[r2SCAN] indium aluminum oxide (InAl₁₁O₁₇) (space group P6₃/mmc, hexagonal), at a temperature of 300 K: a-axis lattice thermal conductivity of a single 100 nm grain = 6.8 W/mK, intragrain lattice thermal conductivity along b for a grain size of 100 nm = 6.8 W/mK, κ_L along c in a single 100 nm grain = 2.9 W/mK
[HSE06] barium strontium neptunium nitride (BaSr₂Np₃N₈) (space group R3m, rhombohedral): calculated smallest direct gap = 1.94 eV
[r2SCAN+U] barium neodymium manganese oxide (Ba₅Nd₈Mn₄O₂₁) (space group I4/m, tetragonal): VB1–VB2 splitting in the spin channel of the VBM = 0.00 eV
[r2SCAN] Cu3Au2Zn4 (space group C2/m): interband imaginary permittivity ε″ at 3 eV = 9.0, interband imaginary permittivity ε″ at 5 eV = 4.8
[r2SCAN+rVV10] P63/mmc Cd(0001) on Fd-3m Mg2GeO4(111): shortest nearest-neighbor distance across the interface = 2.24 Å, interfacial dipole = -1.23 eV
[r2SCAN+rVV10] SrAsS₃ (space group P2₁/c, monoclinic): energy above the convex hull = 0.0 meV atom⁻¹, cohesive energy E_c = 3.96 eV/atom, mass density = 3.45 g/cm3
[r2SCAN+U] Ni3O4 (space group Cmmm), at 300 K: median MFP of heat-carrying phonons = 59 nm, median heat-carrier speed = 3.8 km s⁻¹, median τ of heat-carrying phonons = 14 ps
[r2SCAN+rVV10 with HSE06 band edges] P21/m HfSe3(001) on P42/mnm TiO2(110): valence band lineup (film measured from the substrate) = 2.34 eV, conduction band lineup (film measured from the substrate) = -0.211 eV
[r2SCAN] V₂AlC MAX phase: formation energy from the elements = -0.6 eV/atom; vs observed: formation enthalpy = -188 kJ/mol (at 298 K, from a reaction's equilibrium temperature)
[HSE06] dysprosium zinc sulfide (Dy₂ZnS₄) (space group Pnma, orthorhombic), S vacancy, crystallographic site 8d, x/a = 0.17, y/b = 0.52, z/c = 0.25 (remark: further charges may be stable; 4f levels left out): (0/+2) defect level above the top of the valence band = 2.10 eV, (0/+2) defect level below the bottom of the conduction band = 1.22 eV
[r2SCAN] BaPtSn₃ intermetallic (space group I4mm, tetragonal): elastic stiffness constant C11 = 109 GPa, elastic stiffness constant C12 = 44.4 GPa, elastic stiffness constant C13 = 49.6 GPa, elastic stiffness constant C33 = 109 GPa, elastic stiffness constant C44 = 31.9 GPa, elastic stiffness constant C66 = 31.8 GPa
[r2SCAN+rVV10] Au₂GeBr₆ (space group C2/c, monoclinic): DOS-weighted average of E − E_VBM over occupied Br 4p states = -3.12 eV
[HSE06 with spin–orbit coupling] orthorhombic NaClO₄, n-type carriers: S at carrier concentration 1e+18 cm⁻³ and T = 300 K = -422 μV K⁻¹, S at carrier concentration 1e+19 cm⁻³ and T = 300 K = -230 μV K⁻¹, S at carrier concentration 1e+20 cm⁻³ and T = 300 K = -78 μV K⁻¹
[r2SCAN] Hf₅ZrCo₄ intermetallic (space group P4/mmm, tetragonal), (110) slab, thickness t = 6.7 Å (remark: doubtful): spin polarisation in the vicinity of the Fermi level = -2.22 %
[r2SCAN] cesium potassium cadmium fluoride (Cs₄KCd₃F₁₂) (space group Im3̄m, cubic): electric field gradient V_zz at Cs = 1.95 ×10²¹ V/m², asymmetry parameter of the electric field gradient at Cs = 0.00, Cs quadrupolar coupling constant C_Q (absolute value) = 0.162 MHz, highest nuclear quadrupole resonance frequency of cesium = 0.035 MHz, electric field gradient V_zz at K = 0.00 ×10²¹ V/m², electric field gradient V_zz at Cd = -8.01 ×10²¹ V/m²
[r2SCAN] MnNiRuZn intermetallic (space group P4mm, tetragonal): average QTAIM charge of Mn = 0.66 e, average QTAIM charge of Ni = -0.36 e, average QTAIM charge of Ru = -0.53 e, average QTAIM charge of Zn = 0.23 e
[HSE06] TlCdInI6 (space group P312): calculated energy band gap = 2.3 eV
[AM05] Mg₃ZnGa₂P₂N₈ (space group P1, triclinic) (remark: doubtful: it includes the strain energy of another functional's geometry): formation energy from the elements = -0.9 eV/atom
[r2SCAN+U] bismuth manganese oxide (BiMnO₄) (space group P2/c, monoclinic): VB1–VB2 splitting in the spin channel of the VBM = 0.00 eV
[r2SCAN+rVV10] strontium selenide (SrSe₃) (space group Pc, monoclinic): bulk modulus = 34 GPa
[r2SCAN] Ag₃NiAl₄ intermetallic (space group P4/mmm, tetragonal) (remark: without LO-TO splitting): highest phonon wavenumber at q = 0 (without LO–TO splitting) = 335 cm-1
[revTPSS] YAg₂Al₂ intermetallic (space group I4/mmm, tetragonal): formation energy from the elements = -0.3 eV/atom
[r2SCAN+D3(BJ)-ATM] lithium oxide (LiO) (space group P4₂/mnm, tetragonal): softest optical mode frequency at q = 0 (negative if unstable) = 114.9 cm-1, average electronic part of the relative permittivity = 2.463, n_∞ (orientational average) = 1.569, extraordinary minus ordinary refractive index = -0.142
[r2SCAN+U] olivine MgNiSiO₄, at a temperature of 300 K: lattice thermal conductivity = 11 W/mK, lattice thermal conductivity κ_pure of isotopically pure material = 12 W/mK, lattice contribution to the thermal conductivity with 100 nm grains = 7.1 W/mK, thermal diffusivity due to phonons = 4.1 mm²/s, isochoric volumetric heat capacity = 2.77 MJ/(m³ K), anharmonic phonon linewidth as a percentage of phonon frequency (weighted by heat capacity) = 1.2
[r2SCAN] La3FeRu2Co6 (space group C2/m): net magnetization = 0.9 μB/atom
[SevenNet-0+D3(BJ) (machine-learned potential)] lanthanum thallium iodide (LaTlI) (space group P3̄m1, trigonal), 2D slab, 1 monolayer: formation energy from the elements = -1.0 eV/atom
[r2SCAN] HfRu₂Zn intermetallic (space group P4/mmm, tetragonal): modulus of rigidity = 93.3 GPa, modulus of elasticity in tension = 243 GPa, Poisson's ratio (μ) = 0.30, mass density = 12.2 g/cm3, B = 205 GPa, Ranganathan–Ostoja-Starzewski anisotropy index = 0.05
[r2SCAN with spin–orbit coupling] AgPdO2 (space group P2/m) (remark: The undoped crystal's own electrons and holes change the coefficient by 10 μV/K or more up to 10¹⁸ per cm³ at 300 K, up to 10²⁰ at 600 K and up to 10²¹ at 900 K, and the second set's often at heavier doping and lower temperature too. Those values, of which some even have their sign reversed, hang on the gap, and on giving electrons and holes the same relaxation time. r2SCAN usually makes a gap too narrow. HSE06 gives these bands a gap of 1.23 eV): Seebeck coefficient α without doping (third most conductive axis, T = 300 K) = 141 μV K⁻¹, Seebeck coefficient α without doping (third most conductive axis, T = 600 K) = 77 μV K⁻¹, Seebeck coefficient α without doping (third most conductive axis, T = 900 K) = 45 μV K⁻¹
[r2SCAN+rVV10] C₁₂H₉BBr₆MoN₄O₂ (space group P1̄, triclinic): energy above the convex hull = 492 meV atom⁻¹, cohesive energy E_c = 4.61 eV/atom, mass density = 2.69 g/cm3
[r2SCAN] lanthanum nickel oxide (LaNiO₃) (space group Imma, orthorhombic), biaxial ε_∥ = -3%, (001) plane: density of states within about 0.2 eV of the Fermi energy = 0.259 states/eV per atom, E_strained − E_unstrained = 21.33 meV atom⁻¹, mean in-plane normal stress in the tension-positive convention = -10.49 GPa
[r2SCAN] Ba₂GdO₃Br (space group P4/nmm, tetragonal): energy above the convex hull = 5 meV atom⁻¹, cohesive energy E_c = 5.67 eV/atom, mass density = 6.10 g/cm3
[r2SCAN] magnesium mercury sulfide (Mg₂HgS₃) (space group Fdd2, orthorhombic) (remark: signs depend on the cell's orientation): r13 Pockels coefficient = -5.50 pm/V, r23 Pockels coefficient = 4.82 pm/V, r51 Pockels coefficient = -3.91 pm/V, r42 Pockels coefficient = 3.83 pm/V, r33 Pockels coefficient = -0.19 pm/V